Task: give the experimental result for Yb4Bi3 (I-43d, 28 atoms per cell).
Answer: unit cell volume 877 Å³

Q: What unit cell volume has been measured for LaNi3 (R-3m, hexagonal axes, Z = 9, diffraction)?
A: 560.3 Å³.

Task: give the experimental result for CdSb (Pbca, 16 atoms per cell, diffraction).
Answer: unit cell volume 455.3 Å³

Q: What unit cell volume has been measured for Er2Mn2O7 (Fd-3m, Z = 8)?
A: 966.8 Å³.

Q: What unit cell volume has been measured for URu4B4 (LuRu4B4 type, I41/acd, 72 atoms per cell, X-ray diffraction)?
A: 833.8 Å³.

Q: What unit cell volume has been measured for NaSr4(BN2)3 (Im-3m, 28 atoms per cell, X-ray diffraction)?
A: 433.5 Å³.

Task: give the experimental result for SrZrO3 (orthorhombic perovskite, Pnma, Z = 4, Pnma setting, powder XRD).
Answer: unit cell volume 277.1 Å³

Task: give the experimental result for Pd (Fm-3m, 4 atoms per cell, corrected for zero-point effects).
Answer: unit cell volume 58.19 Å³

Q: What unit cell volume has been measured for CrGeTe3 (R-3, hexagonal axes, 30 atoms per cell, 270 K, diffraction)?
A: 820.8 Å³.

Q: What unit cell volume has been measured for K3NiO2 (P41212, 24 atoms per cell, diffraction)?
A: 512.2 Å³.

Q: What unit cell volume has been measured for PtGa (chiral cubic, FeSi-type, P213, 8 atoms per cell, single crystal, 300 K, single-crystal X-ray diffraction)?
A: 118.5 Å³.

Q: What unit cell volume has been measured for CuPH8C3NO3F2 (P21/c, 76 atoms per cell, 120 K, diffraction)?
A: 710.3 Å³.

Q: What unit cell volume has been measured for K2PHO4 (Pna21, Z = 12, 300 K, diffraction)?
A: 1378 Å³.

Q: What unit cell volume has been measured for K3NaSe2O8 (P-3m1, 14 atoms per cell, diffraction)?
A: 228.1 Å³.

Task: give the experimental result for Cu (cubic, Fm-3m, 4 atoms per cell).
Answer: unit cell volume 47.05 Å³

Task: give the experimental result for SbH12C5S2Br3 (Pna21, 92 atoms per cell, 150 K, diffraction).
Answer: unit cell volume 1303 Å³

Q: What unit cell volume has been measured for Zn (hcp, P63/mmc, 2 atoms per cell, 298 K)?
A: 30.39 Å³.

Q: What unit cell volume has been measured for C (cubic, Fd-3m, 8 atoms per cell, single crystal, 300 K)?
A: 45.38 Å³.

Q: What unit cell volume has been measured for SrH18O10 (P4/ncc, 116 atoms per cell, 100 K, diffraction)?
A: 932.2 Å³.

Q: What unit cell volume has been measured for SrNiGe2 (Cmcm, 16 atoms per cell, single crystal, single-crystal X-ray diffraction)?
A: 324 Å³.

Task: give the experimental result for K3Co(NO2)6 (K3Co(NO2)6 type, Fm-3, 88 atoms per cell).
Answer: unit cell volume 1125 Å³

Task: give the experimental result for C9H8Br2O3 (P21, Z = 2, 100 K, diffraction).
Answer: unit cell volume 493 Å³

Task: give the experimental result for EuTe (Fm-3m, 8 atoms per cell).
Answer: unit cell volume 287.1 Å³

Q: What unit cell volume has been measured for HC4N2OF3 (P21/c, Z = 4, 120 K, diffraction)?
A: 501.4 Å³.